Computed values

When ZnPd3Al2 (space group P4/mmm) is calculated with HSE, the elastic constant C33 is 208.0 GPa, the elastic constant C44 is 84.30 GPa, the Poisson's ratio (Hill average) is 0.333, the longitudinal speed of sound in a polycrystal is 5.225 km/s, the transverse speed of sound in a polycrystal is 2.614 km/s and the elastic Debye temperature is 360.4 K.
We ran GGA-PBEsol on Sr3As2 (space group P-3m1) and found that its elastic constant C33 is 34.55 GPa, its elastic constant C44 is 28.82 GPa, its Poisson's ratio (Hill average) is 0.291, its longitudinal speed of sound in a polycrystal is 3.705 km/s, its transverse speed of sound in a polycrystal is 2.010 km/s and its elastic Debye temperature is 211.3 K.
We ran optB86b-vdW on Al2ZnO4 spinel (space group Fd-3m) and found that its elastic constant C33 is 285 GPa, its elastic constant C44 is 140 GPa and its elastic constant C66 is 140 GPa. When it is measured, the C44 is 139 GPa (spinel, single crystal, 298 K, Brillouin scattering).
When WCaO4 (space group I4_1/a) is calculated with revTPSS, the elastic constant C33 is 125 GPa, the elastic constant C44 is 29.7 GPa and the elastic constant C66 is 35.3 GPa. Measurements on it find a C33 of 130.18 GPa (single crystal), a C44 of 33.61 GPa (300 K, ultrasound velocities) and a C66 of 44.9 GPa (single crystal, 293 K).
When ZrTi2S4Se2 (space group P3m1) is calculated with rVV10, the elastic constant C33 is 45.61 GPa, the elastic constant C44 is 11.59 GPa and the Poisson's ratio (Hill average) is 0.244.
When B1 RbCl is calculated with MS2, the elastic constant C33 is 38.8 GPa, the elastic constant C44 is 5.2 GPa and the elastic constant C66 is 5.2 GPa. Experiment gives RbCl (Fm-3m) a C44 of 4.7 GPa (295 K).
We ran GGA-PBEsol on Al2NiPtIr2 (space group P4mm) and found that its elastic constant C33 is 308.4 GPa, its elastic constant C44 is 139.9 GPa, its Poisson's ratio (Hill average) is 0.322, its longitudinal speed of sound in a polycrystal is 5.092 km/s, its transverse speed of sound in a polycrystal is 2.609 km/s and its elastic Debye temperature is 368.3 K.
When Au2YbLiP2 (space group P-3m1) (cell parameters taken from LiYbCu2P2) is calculated with r²SCAN, the elastic constant C33 is 184.5 GPa, the elastic constant C44 is 35.93 GPa, the Poisson's ratio (Hill average) is 0.409, the longitudinal speed of sound in a polycrystal is 4.205 km/s, the transverse speed of sound in a polycrystal is 1.650 km/s and the elastic Debye temperature is 227.1 K.
When AgScGe2 (space group P4/nmm) is calculated with HSE, the elastic constant C33 is 137.8 GPa, the elastic constant C44 is 49.61 GPa, the Poisson's ratio (Hill average) is 0.272, the longitudinal speed of sound in a polycrystal is 4.755 km/s, the transverse speed of sound in a polycrystal is 2.661 km/s and the elastic Debye temperature is 335.6 K.
We ran HSE on LaYP2 (space group P4/mmm) and found that its elastic constant C33 is 188.8 GPa, its elastic constant C44 is 44.72 GPa, its Poisson's ratio (Hill average) is 0.222, its longitudinal speed of sound in a polycrystal is 5.742 km/s, its transverse speed of sound in a polycrystal is 3.433 km/s and its elastic Debye temperature is 385.3 K.
When alpha-Mn3O4 is calculated with MS2, the elastic constant C33 is 161 GPa, the elastic constant C44 is 45.0 GPa and the elastic constant C66 is 24.9 GPa.
When Co4TaCa2Si3 (space group P-4m2) is calculated with GGA-PBEsol, the elastic constant C33 is 184.5 GPa, the elastic constant C44 is 64.36 GPa, the Poisson's ratio (Hill average) is 0.306, the longitudinal speed of sound in a polycrystal is 5.768 km/s, the transverse speed of sound in a polycrystal is 3.050 km/s and the elastic Debye temperature is 410.9 K.
We ran vdW-DF-cx on rock salt RbI and found that its elastic constant C33 is 27.8 GPa, its elastic constant C44 is 2.5 GPa and its elastic constant C66 is 2.5 GPa. In the lab, RbI (Fm-3m) shows a C44 of 2.81 GPa (rock salt, single crystal).
When Pb2In4RhLa2 (space group I4/mmm) is calculated with r²SCAN, the elastic constant C33 is 125.4 GPa, the elastic constant C44 is 21.84 GPa, the Poisson's ratio (Hill average) is 0.286, the longitudinal speed of sound in a polycrystal is 3.528 km/s, the transverse speed of sound in a polycrystal is 1.933 km/s and the elastic Debye temperature is 213.8 K.
We ran GGA-PBEsol on W2VN3 (space group R32) and found that its elastic constant C33 is 855.1 GPa, its elastic constant C44 is 199.9 GPa, its Drude plasma energy (mean over directions) is 6.322 eV, its Drude plasma energy (in the basal plane) is 6.089 eV, its Drude plasma energy (along c) is 6.763 eV and its resistivity times mean free path, ρλ (mean over directions) is 6.744 10⁻¹⁶ Ω m².
When HfSc2Ru3 (space group P4/mmm) is calculated with GGA-PBEsol, the elastic constant C33 is 306.4 GPa, the elastic constant C44 is 61.40 GPa, the Drude plasma energy (mean over directions) is 6.509 eV, the Drude plasma energy (in the basal plane) is 6.587 eV, the Drude plasma energy (along c) is 6.349 eV and the resistivity times mean free path, ρλ (mean over directions) is 8.289 10⁻¹⁶ Ω m².
When RbHI2 (space group I4/mcm) is calculated with HSE, the elastic constant C33 is 10.80 GPa, the elastic constant C44 is 3.25 GPa, the Poisson's ratio (Hill average) is 0.275, the longitudinal speed of sound in a polycrystal is 1.982 km/s, the transverse speed of sound in a polycrystal is 1.104 km/s and the elastic Debye temperature is 107.5 K.
When AuGa2 (space group Fm-3m) is calculated with BEEF-vdW, the elastic constant C33 is 63.1 GPa, the elastic constant C44 is 18.2 GPa and the elastic constant C66 is 18.2 GPa.
We ran vdW-DF2 on chalcopyrite GaCuTe2 (space group I-42d) and found that its elastic constant C33 is 51.8 GPa, its elastic constant C44 is 25.7 GPa and its elastic constant C66 is 25.9 GPa.
We ran SCAN on CrAs (space group Pnma) and found that its elastic constant C33 is 151 GPa, its elastic constant C44 is 106 GPa and its elastic constant C66 is 59.1 GPa.
When Al3BN2P2 (space group P-4m2) is calculated with GGA-PBEsol, the elastic constant C33 is 211.4 GPa, the elastic constant C44 is 121.6 GPa, the Poisson's ratio (Hill average) is 0.248, the Vickers hardness (empirical estimate) is 13.87 GPa, the longitudinal speed of sound in a polycrystal is 9.661 km/s and the transverse speed of sound in a polycrystal is 5.594 km/s.
When NiPd2Si4 (space group C2/m) is calculated with GGA-PBEsol (remark: doubtful: it relaxed to a cell whose proportions differ from the given one's by over 8%), the elastic constant C33 is 288.0 GPa, the elastic constant C44 is 58.23 GPa, the Poisson's ratio (Hill average) is 0.371, the longitudinal speed of sound in a polycrystal is 5.901 km/s, the transverse speed of sound in a polycrystal is 2.671 km/s and the elastic Debye temperature is 366.8 K.
When BaRhNiGa2 (space group I-4m2) is calculated with GGA-PBEsol, the elastic constant C33 is 60.68 GPa, the elastic constant C44 is 42.05 GPa, the Drude plasma energy (mean over directions) is 4.036 eV, the Drude plasma energy (in the basal plane) is 3.763 eV, the Drude plasma energy (along c) is 4.532 eV and the resistivity times mean free path, ρλ (mean over directions) is 17.93 10⁻¹⁶ Ω m².
When Zn2Ca (space group Imma) is calculated with r2SCANh, the elastic constant C33 is 74.6 GPa, the elastic constant C44 is 23.7 GPa and the elastic constant C66 is 19.2 GPa.